Computed values

Ti₃Co₃Al [Cmcm, no. 63] was studied in r2SCAN, where its formation energy equals -0.29 eV/atom.
Within PBEsol, NiCu₂Zn [P4/mmm, no. 123] is found to have a formation energy of -0.13 eV/atom.
Within r2SCAN, Ag₃ScGeO₅ [C2/m, no. 12] is found to have a formation energy of -1.56 eV/atom.
Within r2SCAN, NbW₄Si₁₀ [I4/mmm, no. 139] is found to have a formation energy of -0.34 eV/atom.
CaMg₂Ir [Cmcm, no. 63] was studied in HSE06 (remark: doubtful: it includes the strain energy of another functional's geometry), where its formation energy equals -0.37 eV/atom.
InGaAlN₃ [Pmm2, no. 25] was studied in PET-OMat-S (machine-learned potential), where its formation energy equals -0.59 eV/atom.
Within PBEsol, Li11TiP5 [Cm] is found to have a formation energy of -0.73 eV/atom.
Within PBEsol, PtAg₃ [P4/mmm, no. 123] is found to have a formation energy of 0.01 eV/atom.
InV₃O₉ [C2/c, no. 15] was studied in r²SCAN+U, where its formation energy equals -2.25 eV/atom.
AgMgRhH6 [F-43m] was studied in r²SCAN+SOC, where its formation energy equals -0.15 eV/atom.
ScIn₂S₄ [Imma, no. 74] was studied in PBEsol, where its formation energy equals -1.02 eV/atom.
Within r2SCAN, diaspore (AlO(OH)) is found to have a formation energy of -2.50 eV/atom. In the lab, AlO(OH) (Pnma) shows a formation enthalpy of -1000 kJ/mol (evaluated fit to measured solubilities and phase equilibria).
Within BEEF-vdW, RbCo3O6 [C2/m] (remark: doubtful: it includes the strain energy of another functional's geometry) is found to have a formation energy of -1.17 eV/atom.
In3Al2NP4 [R3m] was studied in PET-OMAD-S (machine-learned potential), where its formation energy equals -0.29 eV/atom.
Within r2SCAN, Li₂In₂GeSe₆ [Cc, no. 9] is found to have a formation energy of -0.84 eV/atom.
Within r2SCAN, FePd [P4/nmm, no. 129] is found to have a formation energy of -0.12 eV/atom.
KLiBa2Ag2Po2Te4 [Pmmn] was studied in r²SCAN+rVV10, where its formation energy equals -1.07 eV/atom.
Within r2SCAN, LiVRuSi [F-43m] is found to have a formation energy of -0.54 eV/atom.
Within rMS-RPBEl, Zn₄Pb₂Se₄TeS [Cm, no. 8] (remark: doubtful: it includes the strain energy of another functional's geometry) is found to have a formation energy of -0.44 eV/atom.
AgZnIn10S16 [P-4m2] was studied in r2SCAN, where its formation energy equals -0.75 eV/atom.
Cs₄AsP₅ [Cm, no. 8] was studied in rSCAN (remark: doubtful: it includes the strain energy of another functional's geometry), where its formation energy equals -0.57 eV/atom.
Within r²SCAN+rVV10, BeGaAsTe [P3m1, no. 156] is found to have a formation energy of -0.42 eV/atom.
RaCaMgAs2 [Cmc21] was studied in r²SCAN+rVV10, where its formation energy equals -1.26 eV/atom.
TlHBr [Immm] was studied in r²SCAN+rVV10, where its formation energy equals -0.59 eV/atom.